Calculated properties

Cd$_4$Al$_6$MoO$_{16}$ [#217] by HSE06 -> calculated energy gap 4.75 eV
V$_6$WSn [#200] by r²SCAN+SOC -> calculated energy gap 0.00 eV
Pb$_3$GeO$_8$ [#71] by HSE06 -> calculated energy gap 0.38 eV
CaTi3In2 [P4/mmm] by r2SCAN -> calculated energy gap 0.00 eV
Cd(CH4N2S)2(SCN)2·2H2O [P-1] by HSE06 -> calculated energy gap 4.73 eV
Li$_5$CoN$_2$Br [#123] by HSE06 -> calculated energy gap 2.56 eV
Li$_2$PtO$_3$ (lithium platinate) [#12], uniaxial [100] strain of +0.75% by LAK -> calculated energy gap 2.51 eV; vs observed: unstrained Li2PtO3 (C2/m): band gap = 2.3 eV (UV-visible reflectance)
Co2Ge3Se3 [R-3] by r2SCAN -> calculated energy gap 0.74 eV
C$_{10}$H$_6$N$_8$ [#14] by HSE06 -> calculated energy gap 2.63 eV
CsIr$_4$Al$_3$Sb [#129] by HSE06 -> calculated energy gap 0.00 eV
K2CuP [Cmcm] by HSE06 -> calculated energy gap 1.88 eV
SrAl2O(BO3)2 [P312] by HSE06 -> calculated energy gap 6.40 eV
Tl$_3$Bi$_2$PuS$_6$ [#12] by HSE06 -> calculated energy gap 1.58 eV
NaSbTe$_2$ [#166] by G0W0 with spin-orbit coupling -> calculated energy gap 1.10 eV; vs observed: NaSbTe2 (alloy, Fm-3m): band gap = 0.47 eV
ScPt$_5$Si [#123] by r2SCAN -> calculated energy gap 0.00 eV
ZnPbSn$_2$P$_3$Sb [#1], -0.5% isotropic strain within the (100) plane by HSE06 -> calculated energy gap 0.48 eV
K$_2$VS$_2$F [#164] by HSE06 -> calculated energy gap 1.66 eV
La$_4$Mg$_3$O$_9$ [#36] by HSE06 -> calculated energy gap 5.07 eV
Ba2MgS2Br2 [I4/mmm], -1% biaxial strain in the (100) plane by r²SCANh -> calculated energy gap 3.56 eV
MgCu$_5$ [#189] by HSE12 -> calculated energy gap 0.00 eV
ordered VMn$_2$Ge$_{0.5}$Si$_{0.5}$ [#107] by PBEsol+DMFT -> calculated energy gap 0.00 eV
AmIF [#129] by HSE06 -> calculated energy gap 2.69 eV
CrSn$_2$F$_6$ [#2] by HSE06 -> calculated energy gap 3.12 eV
Li$_4$MoO$_5$ [#2] by HSE06 -> calculated energy gap 4.20 eV
HfGeBr$_6$ [#12] by HSE06 -> calculated energy gap 3.12 eV
B1 neptunium monosulfide(001) surface, 8.1-Å-thick slab by HSE06 -> calculated energy gap 0.00 eV
MnCo$_2$ [#65] by r2SCAN -> calculated energy gap 0.00 eV
magnesium aluminum oxide spinel [#227] by HSE06 -> calculated energy gap 7.18 eV
ordered PtSe$_{0.75}$S$_{0.25}$ [#121] by optB88-vdW -> calculated energy gap 0.00 eV
Cs$_2$Rb$_3$AgO$_2$Te [#25] by r²SCAN+D4 -> calculated energy gap 1.48 eV
MgBiSbF$_{12}$ [#1], +3% isotropic strain within the (001) plane by rMS-RPBEl -> calculated energy gap 3.31 eV
NaMnIn2Cl5 [Cmc21] by HSE06 -> calculated energy gap 3.18 eV